First-principles data

According to r²SCAN, Ti₂Ni₅Cu (No. 139) has a ΔEf of -0.31 eV per atom.

At the HSE06 + spin-orbit coupling level, electrons in HgCdTe2 (Cm) shows a maximum PF/τ at 300 K of 0.78 ×10¹⁰ W/(m K² s), a maximum PF/τ at 600 K of 2.2 ×10¹⁰ W/(m K² s) and a maximum PF/τ at 900 K of 4.1 ×10¹⁰ W/(m K² s).

According to r²SCAN, K₂PtU₃O₁₂ (No. 166) has a hole effective mass in the ab plane of 1.3 m₀ and a c-axis hole mass mh,c of 2.3 m₀.

At the HSE level, AgBiF₄ (No. 141) shows a calculated min. direct gap of 4.87 eV and a calculated band gap with SOC of 4.14 eV.

According to r²SCAN, YMnC₂ (No. 63) has a net magnetization of 0.47 Bohr magnetons per atom.

At the an estimate of Ce³⁺'s light (PBEsol ΔSCF and a learned potential's force constants) level, yttrium scandate (No. 73) shows an estimated ΔE_Stokes(Ce³⁺) of 0.29 eV and an estimated bandwidth of each component of the Ce³⁺ emission doublet at 300 K of 235 meV.

At the r²SCAN level, fluorine at the oxygen position complexed with titanium at the aluminum position (FO–TiAl) in alpha-alumina shows a pair binding energy for F_O• + Ti_Al• ⇌ (F_O–Ti_Al)•• (positive = bound) of -0.50 eV, a pair binding energy for F_O• + Ti_Al× ⇌ (F_O–Ti_Al)• (positive = bound) of 0.10 eV, a pair binding energy for F_O• + Ti_Al′ ⇌ (F_O–Ti_Al)× (positive = bound) of 0.88 eV and a pair binding energy for F_O′ + Ti_Al′ ⇌ (F_O–Ti_Al)′′ (positive = bound) of 1.04 eV.

At the r²SCAN level, silver(II) oxide (No. 14) (600 K) shows an a-axis lattice thermal conductivity of 3.3 W/mK, a b-axis lattice thermal conductivity of 2.4 W/mK and a κL along c of 3.8 W/mK.

According to r²SCAN, MgAg₄Au₂ (No. 1) has a ΔEf of -0.17 eV per atom.

According to r²SCAN + spin-orbit coupling, ordered Hf₀.₅Ti₀.₅Se₂ (No. 12) has an electronic band gap at the r2SCAN+SOC level of 0.00 eV.

According to GGA-PBEsol, Co2NiPt2Cu (I4/mmm) has an enthalpy of mixing ΔH_mix from the P4/mmm end members Co₂Pt₃Cu and Co₂Ni₃Cu of -1.456 meV per atom, a Poisson's ratio (Voigt–Reuss–Hill average) of 0.305, a longitudinal sound speed in the polycrystalline material of 5.131 km/s, a transverse sound velocity vt of the polycrystalline aggregate of 2.720 km/s and a θD from elastic constants of 392.2 K.

At the GGA-PBEsol level, Pb₃Cd₂Te₅ (No. 166) shows a volume of 30.6 Å^3/atom.

According to r²SCAN, orthorhombic zinc monoarsenide (300 K) has a lattice contribution to the thermal conductivity of 3.3 W/mK, an isotopically pure lattice thermal conductivity of 3.3 W/mK, a κph with boundary scattering for 100 nm grains of 1.9 W/mK, a thermal diffusivity of the lattice of 1.6 mm²/s, a CV/V of 2.03 MJ/(m³ K) and a heat-capacity-weighted anharmonic phonon linewidth as a percentage of frequency of 3.9. Experiment gives it a thermal conductivity of 2 W/(m K) (295 K, total conductivity measured at 2-400 K).

At the r²SCAN+rVV10 level, ScSbS3 (R-3) shows a calculated min. direct gap of 1.37 eV.

According to r²SCAN + spin-orbit coupling, TlTbTe₂ (No. 166) (remark: The undoped crystal's own electrons and holes change the coefficient by 10 μV/K or more up to 10¹⁸ per cm³ at 900 K, and the second set's often at heavier doping and lower temperature too. Those values hang on the gap, and on giving electrons and holes the same relaxation time. r2SCAN usually makes a gap too narrow. In the DFT code and without spin-orbit coupling, HSE06 gives these bands a gap of 0.94 eV) has an undoped electrical conductivity over relaxation time along the a axis at 600 K of 0.016 ×10¹⁸ per Ω m s, an undoped electrical conductivity over relaxation time along the a axis at 900 K of 0.22 ×10¹⁸ per Ω m s, an undoped conductivity σ along lattice vector c divided by scattering time τ at 600 K of 0.014 ×10¹⁸ per Ω m s and an undoped conductivity σ along lattice vector c divided by scattering time τ at 900 K of 0.19 ×10¹⁸ per Ω m s.

According to r²SCAN, HfSiC₂ (No. 160) (uniaxially strained by +2.25% along [0001]) has a median of the optical transition energies of 4.760 eV, a total energy per atom referenced to zero strain of 7.129 meV per atom and a uniaxial stress σ (positive in tension) of 7.830 GPa.

According to HSE, Al on Sn's site in MgSn(BO3)2 (R-3) (remark: further charges may be stable) has an E(0/-) - E_VBM of 1.00 eV and an E_CBM - E(0/-) of 4.84 eV.

According to r²SCAN+rVV10, a-As₆Se₉₄ (remark: a learned potential made the glass) has a harmonic specific heat at 100 K of 0.231 J/(g K), a harmonic specific heat at 150 K of 0.269 J/(g K), a harmonic specific heat at 200 K of 0.287 J/(g K), a harmonic specific heat at 250 K of 0.297 J/(g K), a harmonic specific heat at 300 K of 0.303 J/(g K) and a harmonic specific heat at 400 K of 0.309 J/(g K).

According to r²SCAN, Ni₃Ge₂ (No. 166) has a mass density of 8.24 g/cm³, a formation energy ΔEcp relative to the most competing phases of 6 meV per atom, a cohesive energy Ec of 4.61 eV per atom and an electronic density of states at the Fermi level N(EF) of 0.60 per eV per atom.

According to HSE, F on Te's site in InGa2Te3 (C2/m) (site 4i at 0.47 0 0.68) has an E(+/-) - E_VBM of 0.71 eV and an E_CBM - E(+/-) of 0.91 eV.

At the r²SCAN+rVV10 level, amorphous 29Ta₂O₅·71TeO₂ (remark: a learned potential made the glass) shows a k_min(300 K) in the Cahill-Pohl model of 0.63 W/mK, a high-temperature limit of the Cahill-Pohl minimum thermal conductivity of 0.66 W/mK, a longitudinal sound speed cL of 3.43 km/s and a transverse sound speed cT of 1.95 km/s.

At the r²SCAN+rVV10 level, Rb₃GaS₃ (No. 12) shows a Rb 4p electron count per atom (filled states) of 6.0, a normalized first moment of the occupied Rb 4p projected density of states about the VBM of -10.21 eV, a Ga 4s electron count per atom (filled states) of 1.0, a normalized first moment of the occupied Ga 4s projected density of states about the VBM of -6.75 eV, a Ga 4p electron count per atom (filled states) of 1.8 and a S 3p electron count per atom (filled states) of 5.0.

According to r²SCAN+rVV10, Ga₂O₂(SeO₃) (No. 2) has a volume of 11.9 Å^3/atom.

At the r²SCAN+rVV10 and r²SCAN level, Be₂(BO₃)(OH)·H₂O (No. 1) shows a maximum thickness-shear electromechanical coupling coefficient k² of 7.6 %, a thin-film piezo coefficient e31f (max.) of 0.39 C/m2 and a maximum thin-film energy harvesting figure of merit of 2.8 GPa.